Al6As5Sb (space group C222) was studied in PET-OMAD-S+D3(BJ) (machine-learned potential) (remark: without LO-TO splitting), where its top zone-centre optical mode equals 382 cm^-1.

Mn4LaS8 (space group R-3m) was studied in DFT-r2SCAN, where its ρ equals 3.51 g cm⁻³.

Experimentally, PbSiO3 (P2/c) has a volume of 14.79 Å³/atom (diffraction). Within rMS-RPBEl, PbSiO3 (lead(II) metasilicate) (space group Pm-3m) is found to have a mean atomic volume of 10.4 Å3/atom.

Within r2SCAN+rVV10, La3MgAlSe7 (space group P63) is found to have a density-of-states mass of conduction electrons of 1.5 mₑ, a CB effective density of states at 300 K of 4.7e+19 cm^-3, an energy of the next conduction band above the lowest one of 0.17 eV, a mh* of 1.1 mₑ, a hole DOS effective mass of 1.8 mₑ and an effective valence band density of states (300 K) of 6e+19 cm^-3.